Ca3InP in C2/m | r²SCAN+rVV10 | theoretical band gap: 0.00 eV
PVS4 in P-1, no. 2 | HISS | maximum spin magnetic moment on a single atom: 1.706 μ_B
bunsenite (NiO), biaxial ε_∥ = +1.6%, (001) plane | SevenNet-0 (machine-learned potential) (remark: not the ground state; without LO-TO splitting) | highest-frequency Γ mode without LO–TO splitting: 261 cm⁻¹; vs expt.: NiO (Fm-3m): highest zone-centre phonon 399 cm⁻¹ (at room temperature, by infrared reflectivity, on a single crystal)
intermetallic TiIrZnAl in F-43m, no. 216, CB electrons | r²SCAN with spin–orbit coupling (remark: The undoped crystal's own electrons and holes change the coefficient by 10 μV/K or more up to 10¹⁹ per cm³ at 600 K and up to 10²⁰ at 900 K, and the second set's often at heavier doping and lower temperature too. Those values, of which some even have their sign reversed, hang on the gap, and on giving electrons and holes the same relaxation time. HSE06 gives these bands a gap of 0.71 eV) | peak τ-scaled power factor σS²/τ at 300 K: 18 ×10¹⁰ W/(m K² s) | peak τ-scaled power factor σS²/τ at 600 K: 53 ×10¹⁰ W/(m K² s) | peak τ-scaled power factor σS²/τ at 900 K: 85 ×10¹⁰ W/(m K² s)
SrB2S4 in R-3, holes | r²SCAN with spin–orbit coupling | Seebeck coefficient α for a doping density of 1e+18/cm³ at 900 K: 821 μV K⁻¹ | Seebeck coefficient α for a doping density of 1e+19/cm³ at 900 K: 622 μV K⁻¹ | Seebeck coefficient α for a doping density of 1e+20/cm³ at 900 K: 424 μV K⁻¹ | Seebeck coefficient α for a doping density of 1e+21/cm³ at 900 K: 225 μV K⁻¹
ScNb4C4 (scandium niobium carbide) in I4/m, no. 87, (110) surface, a half-occupied layer of Sc termination above NbC | r²SCAN | average surface stress (f_xx + f_yy)/2 (positive in tension): 2.1 N/m
C15H5BBr6F2N2 in C2/c, no. 15 | r²SCAN+rVV10 | formation enthalpy: -0.16 eV/atom
SrGa4(101) [I4/mmm]/MoS2(0001) [R3m] | r²SCAN+rVV10 (remark: this method failed a lab check: work of separation) | interfacial work of separation: 0.870 J/m^2
Bi2Ti4O11 in C2/m, Ti vacancy, site 4i at 0.12 0 0.53 | r²SCAN with HSE06 band edges (remark: By its imaginary polar vibration the perfect crystal would distort at 0 K, and these numbers are for the undistorted form) | number of unpaired electrons in the +2 charge state: 0.00 | number of unpaired electrons in the +1 charge state: 1 | number of unpaired electrons in the 0 charge state: 2 | number of unpaired electrons in the -4 charge state: 0.00
TaFeP (tantalum iron phosphide) in Pnma, no. 62 | HSE06 with spin–orbit coupling | Seebeck coefficient α at 300 K without doping: -4 μV K⁻¹ | Seebeck coefficient α at 600 K without doping: -7 μV K⁻¹ | Seebeck coefficient α at 900 K without doping: -8 μV K⁻¹
Ba4CrNb3O12 (barium chromium niobium oxide) in Im-3m, no. 229 | r²SCAN+U | orbital-resolved DOS at E_F for Ba 5d (eV⁻¹ per Ba atom): 0.028 | orbital-resolved DOS at E_F for Cr 3d (eV⁻¹ per Cr atom): 0.087 | orbital-resolved DOS at E_F for Nb 4d (eV⁻¹ per Nb atom): 0.94 | orbital-resolved DOS at E_F for O 2p (eV⁻¹ per O atom): 0.062
Ti in P6/mmm, no. 191, -0.5% [0001] uniaxial strain | HSE06 | atomic volume: 16.9 Å³ per atom; vs expt.: unstrained Ti (P63/mmc): volume 17.66 Å³/atom (diffraction)